Computed values

[r2SCAN with HSE06 band edges] Zn2GaO2N (space group Cmc2_1, orthorhombic), C_N center, host decomposition products as atomic reservoirs: formation energy in the +1 charge state with the Fermi level at the valence band maximum = 2.04 eV, formation energy in the 0 charge state with the Fermi level at the valence band maximum = 2.85 eV, formation energy in the -1 charge state with the Fermi level at the valence band maximum = 4.69 eV
[r2SCAN with HSE06 band edges] MgCd2ZnO4 (space group Imma), O vacancy, site 8i at 0.23 0.25 0.49 (remark: further charges may be stable): number of unpaired electrons (q = +2) = 0.00, number of unpaired electrons (q = +1) = 1, number of unpaired electrons (q = 0) = 0.00
[r2SCAN+rVV10] C5H9Br4FeN2 (space group P21): E_above_hull = 167 meV atom⁻¹, cohesive energy (E_coh) = 4.10 eV/atom, ρ = 2.58 g/cc
[DFT (r2SCAN)] Mg8Au2Ge (space group Immm, orthorhombic): real part ε1 of the complex permittivity for 633 nm light = 4.7, imaginary part of the dielectric constant at a wavelength of 633 nm = 30
[hybrid DFT (HSE06)] BaZnMoF7 (space group P2_1/c, monoclinic): calculated direct gap Eg^dir = 4.53 eV
[hybrid DFT (HSE06)] SnNb(PO4)3 (space group R3c): calculated energy band gap = 4.71 eV
[rSCAN] NaCl-type GaTe, +0.75% uniaxial deformation along [001]: volume = 25.1 Å³ per atom [experimental value: unstrained GaTe (C2/m): volume 29.94 Å³/atom (diffraction)]
[r2SCAN+rVV10] Sc2(SeO3)(SeO4)(TeO3) (space group P2_1/c, monoclinic), (10-2)-oriented surface: surface energy per unit area = 0.57 J m-2